[HSE06@PBE] zincblende indium(III) phosphide, +2% biaxial strain in (111), no Poisson relaxation: computed band gap E_g = 0.99 eV [observed: InP (F-43m): band gap 1.3 eV (p-type)]
[r2SCANh] K2PdF4 (C2/m): computed band gap E_g = 3.72 eV
[PBE] HfTa2Rh4Al (P4/mmm): computed band gap E_g = 0.00 eV
[GW (G₀W₀@r2SCAN)] Ba2PdO3 (Immm): computed band gap E_g = 1.76 eV
[GW (G₀W₀@PBE)] zincblende aluminum arsenide (F-43m): computed band gap E_g = 2.02 eV [observed: band gap 2.16 eV]
[r2SCAN+U] K5Mo11O31 (P2): computed band gap E_g = 0.00 eV
[HSE06 with spin-orbit coupling] SrZrN2 (R-3m): computed band gap E_g = 1.14 eV
[r2SCAN+U] NaVO2 (Pnma): computed band gap E_g = 1.61 eV
[r2SCAN+U] Ca2AlVO5 (Cm): computed band gap E_g = 1.23 eV
[HSE06@PBE] HfSiC2 (P3m1), +1.6% biaxial strain in (0001), no Poisson relaxation: computed band gap E_g = 2.13 eV
[r2SCAN+rVV10] Cs2CaSnCl6 (Fm-3m): computed band gap E_g = 3.89 eV
[r2SCAN] LiBaAsP6 (R3): computed band gap E_g = 2.14 eV
[PBEsol] fluorite-type strontium chloride (Fm-3m), uniaxial strain ∥ [111]: -4.5%, transverse dimensions constant: computed band gap E_g = 5.31 eV [observed: unstrained SrCl2 (Fm-3m): band gap 7.5 eV (Cl K and L2)]
[PBE+D3(BJ)] 1T-SnSSe, isolated sheet, 3 layers thick: computed band gap E_g = 0.64 eV [observed: SnSSe (alloy, P-3m1): band gap 1.59 eV (nanostructure, diffuse reflectance)]
[SCAN] ordered Hf0.5Ti0.5NiSn (P-4m2): computed band gap E_g = 0.50 eV
[HSE06] ordered RbSn0.5Ge0.5F3 (Pm): computed band gap E_g = 4.65 eV
[HSE06] Cs2SO4 (Fddd): computed band gap E_g = 6.27 eV
[LDA] NbMn (R-3m), +1.5% shear strain between [1-100] and [0001]: computed band gap E_g = 0.00 eV
[GW (G₀W₀@PBE)] KYS2 (R-3m): computed band gap E_g = 3.75 eV [observed: KYS2 (R-3m): band gap 4.01 eV (doped, band edge in photoluminescence excitation)]
[GW (G₀W₀@PBE)] MgZnO2 (P-6m2), -1% biaxial strain in the (0001) plane: computed band gap E_g = 3.11 eV [observed: MgZnO2 (alloy, P63mc): band gap 4.5 eV (film)]
[HSE06] La2TiN2S2 (Fmm2): computed band gap E_g = 1.82 eV
[PBEsol] La2C2I (P3121): computed band gap E_g = 0.00 eV
[HSE06] kesterite Ag2ZnGeS4 (I-4): computed band gap E_g = 2.16 eV [observed: Ag2ZnGeS4 (phase not stated): band gap 2.5 eV (powder)]
[HSE06+D3(BJ)] wurtzite aluminum nitride (P6_3mc): computed band gap E_g = 5.54 eV [observed: band gap 6.28 eV]